{"formula": "VMg2O3", "sg": "P-3m1", "xc": "r²SCAN+U", "shear elastic modulus [GPa]": 125, "modulus of elasticity in tension [GPa]": 303, "negative ratio of transverse to axial strain": 0.21, "calculated density [g/cm^3]": 4.28, "bulk modulus of elasticity [GPa]": 172, "Ranganathan–Ostoja-Starzewski anisotropy index": 0.03}
{"formula": "ordered In0.625Al0.375P0.5Sb0.5", "sg": "R3m", "xc": "HSE06", "calculated band-gap energy [eV]": 0.17}
{"formula": "Al3Rh2Hf3", "sg": "P-62m", "xc": "r²SCAN", "enthalpy of formation [eV atom⁻¹]": -0.70}
{"formula": "antifluorite Mg2Sn", "sg": "Fm-3m", "case": "interstitial Mg, in the growth that favours it most", "xc": "r²SCAN with HSE06 band edges", "remark": "further charges may be stable", "defect formation energy ΔH_D,q (q = +2, E_F = E_V) [eV]": 0.73, "defect formation energy ΔH_D,q (q = +1, E_F = E_V) [eV]": 0.90, "defect formation energy ΔH_D,q (q = 0, E_F = E_V) [eV]": 1.09}
{"formula": "AlMgRbH6", "sg": "Imma", "xc": "r²SCAN shifted to the HSE06 gap", "energy at which direct absorption first reaches 1 per micrometre [eV]": 5.15, "calculated absorption onset energy minus bandgap [eV]": 0.95, "energy at which direct absorption first reaches 10 per micrometre [eV]": 5.40, "direct contribution to the absorption coefficient at 589 nm [per μm]": 0.00, "limiting efficiency of a 0.5-micrometre-thick solar cell based on the direct absorption spectrum [%]": 0.0}
{"formula": "NpPbLi2Br8", "sg": "P-1", "xc": "r²SCAN+rVV10", "mean atomic volume [Å³ per atom]": 31.4}
{"formula": "Al4Co5", "sg": "I4/mmm", "case": "double counting: fixed, bands: pbesol, kelvin: 600", "xc": "PBEsol+DMFT at 600 K with a fixed double counting", "magnetic-ion contribution to the states at the poorer edge of the DMFT gap (0 if there is no gap or a wide band sets it) [%]": 0.00}
{"formula": "RhVGe", "sg": "F-43m", "xc": "PET-OMat-S (machine-learned potential)", "bulk modulus [GPa]": 167}
{"formula": "α-Ce", "sg": "Fm-3m", "xc": "PBEsol+SOC", "temperature coefficient of resistivity at room temperature [% per K]": 0.34, "electrical resistivity at 77 K [μΩ cm]": 3.4, "resistivity of a 8 nm nanowire along the most favorable of the three axes at room temperature [μΩ cm]": 27, "300 K current-weighted mean free path of conduction electrons [nm]": 5.4, "τ_Drude (300 K) [fs]": 14, "electronic thermal conductivity κ_e at room temperature estimated using the Wiedemann-Franz law [W/mK]": 45}
{"formula": "tetradymite-type Bi2Te2Se", "xc": "r²SCAN+rVV10", "VB1–VB2 splitting [eV]": 0.81}
{"formula": "Ag (111)/CoSb3 (110) interface", "xc": "r²SCAN+rVV10", "minimum interfacial distance [angstrom]": 2.51}
{"formula": "At2Br", "sg": "C2", "xc": "r²SCAN+rVV10", "electron occupation of the 6p subshell per astatine atom": 4.9, "At 6p-band center vs. VBM (occupied states) [eV]": -1.93, "electron occupation of the 4p subshell per bromine atom": 5.2, "Br 4p-band center vs. VBM (occupied states) [eV]": -2.61}
{"formula": "In3Mg6Ca2", "sg": "P-62m", "xc": "r²SCAN", "unscreened free-carrier plasma energy ħω_p [eV]": 3.93, "minimum unscreened plasma energy over polarizations [eV]": 3.29, "lowest plasmon excitation energy [eV]": 10.88, "plasmonic figure of merit −ε′/ε″ at 633 nm": 0.65, "solar-weighted absorptance of an optically thick sample [%]": 30, "luminous transmittance T_lum for a 10 nm thin film [%]": 26}
{"formula": "Sc4RuAl3", "sg": "P4/mmm", "xc": "r²SCAN", "interband ε_2 at 3 eV": 18, "interband ε_2 at 5 eV": 7.9}
{"formula": "Al3YSrO7", "sg": "Cmm2", "xc": "r²SCAN", "elastic tensor component C11 [GPa]": 257, "elastic tensor component C12 [GPa]": 68.6, "elastic tensor component C13 [GPa]": 75.8, "elastic tensor component C22 [GPa]": 209, "elastic tensor component C23 [GPa]": 60.2, "elastic tensor component C33 [GPa]": 204}
{"formula": "CaAl2O(BO3)2", "sg": "R-3c", "case": "Si on B's site", "xc": "r²SCAN with HSE06 band edges", "zero-phonon transition energy for electron capture by the q = +1 defect [eV]": 3.41, "Franck-Condon shift d_FC for capture of an electron by a center of charge +1 [eV]": 2.53, "mean phonon energy ħω for electron capture at q = +1 [meV]": 50, "lower bound to the Huang-Rhys S factor for electron capture at a centre in charge state +1": 50.6, "classical NMP barrier (e⁻ capture, initial charge state +1) [eV]": 0.08}
{"formula": "Au3Ba6IBr2", "sg": "C2/m", "xc": "r²SCAN+rVV10", "average partial charge on barium by Bader partitioning [e]": 1.26, "average partial charge on gold by Bader partitioning [e]": -1.62, "average partial charge on iodine by Bader partitioning [e]": -0.88, "average partial charge on bromine by Bader partitioning [e]": -0.90}
{"formula": "BiTeI", "sg": "P3m1", "xc": "r²SCAN+rVV10", "E_exf [meV/Å²]": 15.4, "E_exfoliation [meV atom⁻¹]": 84, "vacuum level difference between the two sides of the monolayer [eV]": 0.38}
{"formula": "CuBiOSe", "sg": "P4/nmm", "xc": "SCAN", "bulk modulus [GPa]": 84, "experiment": "bulk modulus = 83 GPa (powder, synchrotron XRD in diamond anvil cell)"}
{"formula": "ZnGeAs1.5P0.5", "sg": "I-42d", "case": "random alloy", "xc": "HSE06", "calculated band-gap energy [eV]": 1.34}
{"formula": "Ag2SO4F", "sg": "C2", "xc": "r²SCAN+rVV10", "bulk modulus [GPa]": 66}
{"formula": "HgMg3SeTe3", "sg": "Amm2", "xc": "HSE06", "mean atomic volume [Å³ per atom]": 32.2}
{"formula": "La3As2Se", "sg": "P-3m1", "xc": "r²SCAN+rVV10", "colour parameter L*": 62, "CIELAB a*": -3, "b*": 1, "chroma in the CIE L*a*b* colour space": 3}
{"formula": "SrCuVTe3", "sg": "P21/m", "xc": "r²SCAN+rVV10", "mean Sr Bader volume [Å^3]": 20.0, "mean Cu Bader volume [Å^3]": 14.6, "mean V Bader volume [Å^3]": 12.5, "mean Te Bader volume [Å^3]": 37.7}